Calculated properties

Fm-3m Au(111) on Fm-3m SrO(100) was studied in r2SCAN+rVV10 with HSE06 band edges (remark: this method failed a lab check: a barrier's change between two metals on one substrate), where its n-type Schottky barrier height equals 3.15 eV and its p-type Schottky barrier height equals 1.62 eV. kesterite Cu2ZnSiTe4 was studied in HSE06+D3, where its theoretical Eg^dir equals 1.71 eV, its theoretical E_gap with SO coupling equals 1.23 eV, its crystallographic density Dx equals 5.94 g/cm³ and its ΔE vs. competing phases equals -10 meV per atom. Measurements on Cu2ZnSiTe4 (stannite, I-42m) find a band gap of 1.47 eV (300 K, direct) and a density of 5.77 g/cm³ (300 K, X-ray). Measurements on Cu2ZnSiTe4 (tetragonal, I-42m) find a band gap of 1.47 eV. CuCdGaS3(100) [Cm] was studied in DFT-r2SCAN (remark: may be polar), where its surface energy per unit area equals 0.59 J m⁻². Within DFT-r2SCAN, Y2Zn5Ge [Cmcm] is found to have an average Bader volume of Y of 16.2 Å3, an average Bader volume of Zn of 17.3 Å3 and an average Bader volume of Ge of 27.3 Å3. Recoil-free γ-ray resonance absorption by antimony-121 in Bi2Sb2Te3Se3 [R3m] was studied in r2SCAN+rVV10, where its average Mössbauer isomer shift (IS) referenced to InSb equals -6.63 mm/s. Cs3Ba2NpSe6 [C2/m] was studied in r2SCAN+rVV10 shifted to the HSE06 gap, where its long-wavelength refractive index equals 2.28, its ion-clamped dielectric constant equals 5.21, its refractive index at 589 nm equals 2.67, its Δn (long-wavelength limit) equals 0.077, its Δn(589 nm) equals 0.438 and its photon energy at which the direct absorption coefficient reaches 1 μm⁻¹ equals 1.62 eV. rock-salt RbCl [Fm-3m] was studied in DFT-HSE06, where its cell volume per atom equals 36.9 A^3/atom. Experimentally, RbCl (Fm-3m) has a volume of 35.63 Å³/atom (diffraction). KCuSe [P63/mmc] was studied in DFT-PBEsol, where its strong optical absorption onset E_onset at 10 μm⁻¹ equals 2.701 eV, its spectral reflectance at 589 nm equals 20.86 %, its refractive index at 589 nm equals 2.625, its 589 nm extinction coefficient equals 0.357, its refractive index at 193 nm equals 1.845 and its 193 nm extinction coefficient equals 1.582. Within r2SCAN+U, BaMo2O4 [Pnma] is found to have a K0 of 157 GPa. Within DFT-r2SCAN, recoil-free γ-ray resonance absorption by ruthenium-99 in Y2RuPtAl4 [Amm2] is found to have a Ru isomer shift relative to Ru metal of -0.11 mm/s, an e²qQ for Ru of 0.41 mm/s, an EFG Vzz (Ru) of 5.31 ×10²¹ V/m² and a ηQ(Ru) of 0.76. Within DFT-HSE06, Al4CO4 [I-4] is found to have a crystallographic density Dx of 2.904 g/cm³, an average nearest-neighbor distance of 1.815 Å, a unit-cell parameter a of 6.854 Å, a c-axis lattice parameter of 4.478 Å and an average nearest-neighbor distance at the 4-coordinate Al site of 1.843 Å. a film of Ba3V2O8(01-12) on Rb2O(110), fit 2 was studied in r2SCAN+rVV10, where its work of separation (WoS) equals 0.920 J m⁻², its shortest film–substrate distance equals 2.30 Å and its dipole potential step across the interface equals 0.349 eV. MnAuZn2 [F-43m] was studied in r2SCAN + spin-orbit coupling, where its spin contribution to the magnetization equals 0.76 T. Within DFT-r2SCAN, SrCu4Sn12 [Im-3] is found to have a mean Bader effective charge QB of Sr of 1.38 e, a mean Bader effective charge QB of Cu of -0.43 e and a mean Bader effective charge QB of Sn of 0.03 e. Within HISS, Cd3S2Se [Imm2] is found to have a theoretical VBM–CBM gap of 2.27 eV. Cu3NbS4 [I-4] was studied in DFT-r2SCAN, where its theoretical VBM–CBM gap equals 1.38 eV.